According to DFT (PBEsol), CaBe₂As₂ (P-3m1, #164) has a lowest optical phonon at the zone centre (negative if imaginary) of 84.06 cm⁻¹, a mean linear thermal expansion coefficient at 300 K of 11.13 10⁻⁶/K, a thermal expansion coefficient across the c axis at 300 K of 10.01 10⁻⁶/K, a thermal expansion coefficient along the c axis at 300 K of 13.37 10⁻⁶/K, a mean Grüneisen parameter at 300 K of 1.219 and a heat capacity at constant pressure at 300 K of 108.10 J/(mol K).
At the PET-OMAD-S (machine-learned potential) level, cubic antiperovskite Sr₃NBi shows a lowest optical phonon at the zone centre (negative if imaginary) of 71.56 cm⁻¹, a mean linear thermal expansion coefficient at 300 K of 17.77 10⁻⁶/K, a mean Grüneisen parameter at 300 K of 1.764, a heat capacity at constant pressure at 300 K of 121.45 J/(mol K) and an entropy at 298.15 K of 204.60 J/(mol K).
At the DFT (PBEsol) level, barium hydride (BaH2) (Fm-3m, #225) shows a lowest optical phonon at the zone centre (negative if imaginary) of 543.0 cm⁻¹, a mean linear thermal expansion coefficient at 300 K of 11.20 10⁻⁶/K, a mean Grüneisen parameter at 300 K of 0.823, a heat capacity at constant pressure at 300 K of 46.56 J/(mol K) and an entropy at 298.15 K of 58.83 J/(mol K). Measurements on BaH2 (Pnma) find a heat capacity of 46 J/(mol K) (298 K). Measurements on BaH2 (orthorhombic, Pnma) find a standard entropy of 63 J/(mol K).
At the DFT (PBEsol) level, baddeleyite-type hafnium oxide (HfO2) shows a lowest optical phonon at the zone centre (negative if imaginary) of 118.3 cm⁻¹, a mean linear thermal expansion coefficient at 300 K of 5.436 10⁻⁶/K, a mean Grüneisen parameter at 300 K of 1.136, a heat capacity at constant pressure at 300 K of 56.70 J/(mol K) and an entropy at 298.15 K of 54.93 J/(mol K). Measurements on HfO2 (P21/c) find a linear thermal expansion coefficient of 5.8 10⁻⁶/K (monoclinic, ceramic, mean up to the stated temperature), a heat capacity of 60.3 J/(mol K) (298.15 K, evaluated compilation) and a standard entropy of 59.4 J/(mol K) (monoclinic, 298 K).
At the PET-OMAD-S (machine-learned potential) level, L21 ScCu₂Ga shows a lowest optical phonon at the zone centre (negative if imaginary) of 120.2 cm⁻¹, a mean linear thermal expansion coefficient at 300 K of 18.20 10⁻⁶/K, a mean Grüneisen parameter at 300 K of 2.139, a heat capacity at constant pressure at 300 K of 98.00 J/(mol K) and an entropy at 298.15 K of 144.88 J/(mol K).
According to PET-OMAD-S (machine-learned potential), gallium nitride (GaN) has a lowest optical phonon at the zone centre (negative if imaginary) of 132.5 cm⁻¹, a mean linear thermal expansion coefficient at 300 K of 4.389 10⁻⁶/K, a thermal expansion coefficient across the c axis at 300 K of 3.838 10⁻⁶/K, a thermal expansion coefficient along the c axis at 300 K of 5.489 10⁻⁶/K, a mean Grüneisen parameter at 300 K of 0.913 and a heat capacity at constant pressure at 300 K of 35.98 J/(mol K). When GaN (P63mc) is measured, the linear thermal expansion coefficient is 5.59 10⁻⁶/K (hexagonal, used for in-plane mismatch), the linear thermal expansion coefficient is 5.59 10⁻⁶/K (hexagonal, in the basal plane), the linear thermal expansion coefficient is 3.17 10⁻⁶/K (wurtzite, along c) and the heat capacity is 35.3 J/(mol K) (wurtzite, 300 K).
According to PET-OMAD-S (machine-learned potential), L21 TiCu₂Al (under 16 GPa pressure) has a lowest optical phonon at the zone centre (negative if imaginary) of 167.6 cm⁻¹, a mean linear thermal expansion coefficient at 300 K of 9.167 10⁻⁶/K, a mean Grüneisen parameter at 300 K of 1.822, a heat capacity at constant pressure at 300 K of 90.64 J/(mol K) and an entropy at 298.15 K of 107.88 J/(mol K).
At the DFT (PBEsol) level, AlB2-type VB2 (P6/mmm) shows a lowest optical phonon at the zone centre (negative if imaginary) of 483.3 cm⁻¹, a mean linear thermal expansion coefficient at 300 K of 5.368 10⁻⁶/K, a thermal expansion coefficient across the c axis at 300 K of 3.429 10⁻⁶/K, a thermal expansion coefficient along the c axis at 300 K of 9.246 10⁻⁶/K, a mean Grüneisen parameter at 300 K of 1.461 and a heat capacity at constant pressure at 300 K of 45.54 J/(mol K). Experimentally, it has a linear thermal expansion coefficient of 7.6 10⁻⁶/K (300 to 1300 K), a linear thermal expansion coefficient of 4.7 10⁻⁶/K (in the basal plane, 300 K, high-temperature X-ray powder diffraction) and a heat capacity of 46.98 J/(mol K) (AlB2 type).
At the DFT (PBEsol) level, L21 TiNi₂Ga shows a lowest optical phonon at the zone centre (negative if imaginary) of 123.1 cm⁻¹, a mean linear thermal expansion coefficient at 300 K of 12.03 10⁻⁶/K, a mean Grüneisen parameter at 300 K of 2.074, a heat capacity at constant pressure at 300 K of 97.68 J/(mol K) and an entropy at 298.15 K of 129.32 J/(mol K).
According to PET-OMAD-S (machine-learned potential), NiAs-type vanadium phosphide (VP) (P6₃/mmc, #194) has a lowest optical phonon at the zone centre (negative if imaginary) of 262.8 cm⁻¹, a mean linear thermal expansion coefficient at 300 K of 8.289 10⁻⁶/K, a thermal expansion coefficient across the c axis at 300 K of 11.08 10⁻⁶/K, a thermal expansion coefficient along the c axis at 300 K of 2.697 10⁻⁶/K, a mean Grüneisen parameter at 300 K of 1.483 and a heat capacity at constant pressure at 300 K of 42.22 J/(mol K).
According to PET-OMAD-S (machine-learned potential), L12 Pt₃Sn (Pm-3m, #221) has a lowest optical phonon at the zone centre (negative if imaginary) of 92.20 cm⁻¹, a mean linear thermal expansion coefficient at 300 K of 10.97 10⁻⁶/K, a mean Grüneisen parameter at 300 K of 2.683, a heat capacity at constant pressure at 300 K of 99.84 J/(mol K) and an entropy at 298.15 K of 173.28 J/(mol K).
At the PET-OMAD-S (machine-learned potential) level, Pb₂Si (Fm-3m, #225) shows a lowest optical phonon at the zone centre (negative if imaginary) of 76.36 cm⁻¹, a mean linear thermal expansion coefficient at 300 K of 21.61 10⁻⁶/K, a mean Grüneisen parameter at 300 K of 1.961, a heat capacity at constant pressure at 300 K of 76.29 J/(mol K) and an entropy at 298.15 K of 157.80 J/(mol K).
According to DFT (PBEsol), ordered Hg₀.₅Zn₀.₅Te (P3m1, #156) has a lowest optical phonon at the zone centre (negative if imaginary) of 23.90 cm⁻¹, a mean linear thermal expansion coefficient at 300 K of 5.921 10⁻⁶/K, a thermal expansion coefficient across the c axis at 300 K of 5.331 10⁻⁶/K, a thermal expansion coefficient along the c axis at 300 K of 7.102 10⁻⁶/K, a mean Grüneisen parameter at 300 K of 0.611 and a heat capacity at constant pressure at 300 K of 48.78 J/(mol K).
According to DFT (PBEsol), L21 TaNi₂Ga has a lowest optical phonon at the zone centre (negative if imaginary) of 139.9 cm⁻¹, a mean linear thermal expansion coefficient at 300 K of 11.14 10⁻⁶/K, a mean Grüneisen parameter at 300 K of 2.303, a heat capacity at constant pressure at 300 K of 98.96 J/(mol K) and an entropy at 298.15 K of 147.84 J/(mol K).
According to PET-OMAD-S (machine-learned potential), KNaTe (P4/nmm, #129) has a lowest optical phonon at the zone centre (negative if imaginary) of 56.71 cm⁻¹, a mean linear thermal expansion coefficient at 300 K of 31.51 10⁻⁶/K, a thermal expansion coefficient across the c axis at 300 K of 35.08 10⁻⁶/K, a thermal expansion coefficient along the c axis at 300 K of 24.38 10⁻⁶/K, a mean Grüneisen parameter at 300 K of 1.323 and a heat capacity at constant pressure at 300 K of 75.81 J/(mol K).
According to DFT (PBEsol), ilmenite-type cadmium titanate (CdTiO3) has a lowest optical phonon at the zone centre (negative if imaginary) of 111.8 cm⁻¹, a mean linear thermal expansion coefficient at 300 K of 8.060 10⁻⁶/K, a mean Grüneisen parameter at 300 K of 1.420, a heat capacity at constant pressure at 300 K of 99.35 J/(mol K) and an entropy at 298.15 K of 103.15 J/(mol K). When CdTiO3 (R-3) is measured, the standard entropy is 104.6 J/(mol K) (hexagonal, 298 K). When CdTiO3 (phase not stated) is measured, the heat capacity is 98.5 J/(mol K) (298 K).